First-principles data

## MoScSi (#62)
r²SCAN results
E_hull: 0.0 meV atom⁻¹
cohesive energy E_c: 5.44 eV/atom
density of states at the Fermi level: 0.50 per eV per atom
Sommerfeld parameter γ from the bare DOS at E_F: 3.51 mJ/(mol K²)
ρ_calc: 5.54 g/cm³

## Al3Ir (#194)
r²SCAN results
E_hull: 0.0 meV atom⁻¹
cohesive energy E_c: 5.22 eV/atom
density of states at the Fermi level: 0.22 per eV per atom
Sommerfeld parameter γ from the bare DOS at E_F: 2.08 mJ/(mol K²)
ρ_calc: 7.42 g/cm³
formation enthalpy with spin-orbit coupling: -0.735 eV/atom

## As2Se3 (C2/m)
a learned potential, harmonic, on a structure that the potential relaxed and DFT didn't results
ω_upper/ω_lower of the lowest phonon gap (MLIP, 1 if none): 1
zero-point energy from a machine-learned potential: 25.3 meV atom⁻¹
vibrational entropy at 298 K by a learned potential: 196.0 J/(mol K)
observed: As2Se3 (monoclinic, P21/c): standard entropy 194.6 J/(mol K) (298.15 K)

## ZnCdSeS (#160)
r²SCAN results
C_V at 50 K: 34.4 J/(mol K)
C_V at 100 K: 64.8 J/(mol K)
C_V at 200 K: 87.6 J/(mol K)
C_V at 298 K: 94.0 J/(mol K)
C_V at 600 K: 98.4 J/(mol K)
C_V at 1000 K: 99.2 J/(mol K)

## RhNiTeO6 (#102)
r²SCAN+U, harmonic, at constant volume results
harmonic lattice specific heat at T = 298 K at the r²SCAN+U level: 163.8 J/(mol K)

## Al2La2Se (#166)
r²SCAN+rVV10 results
E_hull: 0.0 meV atom⁻¹
cohesive energy E_c: 4.97 eV/atom
density of states at the Fermi level: 0.45 per eV per atom
Sommerfeld parameter γ from the bare DOS at E_F: 5.30 mJ/(mol K²)
ρ_calc: 5.11 g/cm³

## RuP (P21/c)
r²SCAN, harmonic results
upper-to-lower edge frequency ratio of the lowest phonon band gap (r2SCAN, 1 if no gap): 1
zero-point energy E_ZP from r2SCAN phonons: 47.5 meV atom⁻¹
phonon entropy at 298 K calculated with r2SCAN: 48.6 J/(mol K)

## AgBaB9O15 (#161)
r²SCAN results
C_V at 50 K: 75 J/(mol K)
C_V at 100 K: 143 J/(mol K)
C_V at 200 K: 250 J/(mol K)
C_V at 298 K: 341 J/(mol K)
C_V at 600 K: 510 J/(mol K)
C_V at 1000 K: 588 J/(mol K)

## Co2ZnSn (Fm-3m), +2.4% biaxial strain in the (110) plane
PBEsol+DMFT results
electronic specific heat coefficient C_el/T: 14.252 mJ/(mol K²)

## SnGa2Ni2 (#164), under biaxial strain of -4.5% in the (0001) plane, other dimensions fixed
PBEsol+DMFT results
electronic specific heat coefficient C_el/T: 2.815 mJ/(mol K²)

## LaCoNiP2 (I-4m2)
PBEsol+DMFT results
electronic specific heat coefficient C_el/T: 20.400 mJ/(mol K²)

## Rh2NiYSi2 (#74)
r²SCAN results
E_hull: 11 meV atom⁻¹
cohesive energy E_c: 5.84 eV/atom
density of states at the Fermi level: 0.33 per eV per atom
Sommerfeld parameter γ from the bare DOS at E_F: 4.62 mJ/(mol K²)
ρ_calc: 7.57 g/cm³

## TcPa4Te2Se (#10)
r²SCAN+rVV10 results
E_hull: 59 meV atom⁻¹
cohesive energy E_c: 6.00 eV/atom
density of states at the Fermi level: 1.33 per eV per atom
Sommerfeld parameter γ from the bare DOS at E_F: 25.04 mJ/(mol K²)
ρ_calc: 10.84 g/cm³
formation enthalpy with spin-orbit coupling: -0.801 eV/atom

## ScY2Ca3Se6 (#12)
r²SCAN results
E_hull: 33 meV atom⁻¹
cohesive energy E_c: 4.91 eV/atom
density of states at the Fermi level: 0.41 per eV per atom
Sommerfeld parameter γ from the bare DOS at E_F: 11.5 mJ/(mol K²)
ρ_calc: 4.68 g/cm³

## Cu2Mg (#227)
r²SCAN results
λ: 0.25
share of the total EPC constant due to the three lowest-frequency phonon branches: 32 %
T_c: 0.00 K
T_c^aniso: 0.00 K
Sommerfeld constant γ including the electron-phonon factor (1 + λ): 3.3 mJ/(K² mol of formula units)
density of states at the Fermi level for both spins: 0.37 per eV per atom
observed: Sommerfeld coefficient 3.12 mJ/(mol K²) (from the heat capacity)

## Al2GaLa5 (#140)
r²SCAN results
E_hull: 33 meV atom⁻¹
cohesive energy E_c: 4.10 eV/atom
density of states at the Fermi level: 0.82 per eV per atom
Sommerfeld parameter γ from the bare DOS at E_F: 15.52 mJ/(mol K²)
ρ_calc: 5.64 g/cm³

## V2TaO6 (#136)
r²SCAN results
E_hull: 8 meV atom⁻¹
cohesive energy E_c: 6.65 eV/atom
density of states at the Fermi level: 0.33 per eV per atom
Sommerfeld parameter γ from the bare DOS at E_F: 7.02 mJ/(mol K²)
ρ_calc: 6.64 g/cm³
formation enthalpy with spin-orbit coupling: -2.833 eV/atom

## MnMgAs (#129)
r²SCAN results
E_hull: 72 meV atom⁻¹
cohesive energy E_c: 3.09 eV/atom
density of states at the Fermi level: 0.44 per eV per atom
Sommerfeld parameter γ from the bare DOS at E_F: 3.12 mJ/(mol K²)
ρ_calc: 4.93 g/cm³

## Sc3Co2RuSn3 (P-62m)
r²SCAN results
E_hull: 63 meV atom⁻¹
cohesive energy E_c: 4.65 eV/atom
density of states at the Fermi level: 0.57 per eV per atom
Sommerfeld parameter γ from the bare DOS at E_F: 11.97 mJ/(mol K²)
ρ_calc: 7.27 g/cm³
formation enthalpy with spin-orbit coupling: -0.473 eV/atom

## Ba5Sr5Bi6 (Amm2)
r²SCAN+rVV10 results
E_hull: 9 meV atom⁻¹
cohesive energy E_c: 3.38 eV/atom
density of states at the Fermi level: 0.004 per eV per atom
Sommerfeld parameter γ from the bare DOS at E_F: 0.14 mJ/(mol K²)
ρ_calc: 6.05 g/cm³
formation enthalpy with spin-orbit coupling: -1.099 eV/atom

## half-Heusler ZnLiSb
GGA-PBEsol results
frequency of the lowest Γ-point optical mode (negative values denote imaginary frequencies): 153.6 1/cm
isotropically averaged linear thermal expansion coefficient (TEC) at 300 K: 16.91 ppm/°C
mode-averaged Grüneisen parameter at T = 300 K: 1.310
C_p(300 K): 70.95 J/(mol K)
standard entropy at 298.15 K: 104.70 J/(mol K)

## Sn2VTi5O2 (#38)
PBEsol+DMFT results
electronic specific heat coefficient C_el/T: 23.19 mJ/(mol K²)

## SnZnP2O7 (#2)
r²SCAN results
C_V at 50 K: 43 J/(mol K)
C_V at 100 K: 88 J/(mol K)
C_V at 200 K: 147 J/(mol K)
C_V at 298 K: 184 J/(mol K)
C_V at 600 K: 239 J/(mol K)
C_V at 1000 K: 260 J/(mol K)

## Ga3Ca3Si2 (#63)
r²SCAN results
E_hull: 39 meV atom⁻¹
cohesive energy E_c: 3.56 eV/atom
density of states at the Fermi level: 0.31 per eV per atom
Sommerfeld parameter γ from the bare DOS at E_F: 5.92 mJ/(mol K²)
ρ_calc: 3.53 g/cm³